First-principles data

Task: estimate the hybrid DFT (HSE06) result for ZnCN2 (space group R-3m).
Answer: calculated E_gap 3.42 eV
In the lab, ZnCN2 (I-42d) shows a band gap of 4.32 eV (indirect gap).

Task: estimate the hybrid DFT (HSE06) result for monoclinic Sr5Te3SSe (space group Cm).
Answer: calculated E_gap 2.49 eV

Task: estimate the hybrid DFT (HSE06) result for triclinic KZnB3O6 (space group P-1).
Answer: calculated E_gap 6.41 eV

Task: estimate the hybrid DFT (HSE06) result for orthorhombic La3GeS6 (space group Cmc2_1).
Answer: calculated E_gap 0.59 eV

Task: estimate the hybrid DFT (HSE06) result for monoclinic KSc(SeO4)2 (space group C2/m).
Answer: calculated E_gap 5.79 eV

Task: estimate the DFT (r2SCAN) result for zinc blende aluminum monophosphide (space group F-43m).
Answer: calculated E_gap 1.93 eV
As measured, it has a band gap of 2.52 eV (zincblende, 300 K, indirect).

Task: estimate the QSGW result for orthorhombic RbK2LiGe3Si (space group Pmn2_1).
Answer: calculated E_gap 2.58 eV

Q: What does hybrid DFT (HSE06) give for tetragonal Cs2MoBrCl5 (space group I4mm)?
A: The calculated E_gap is 1.49 eV.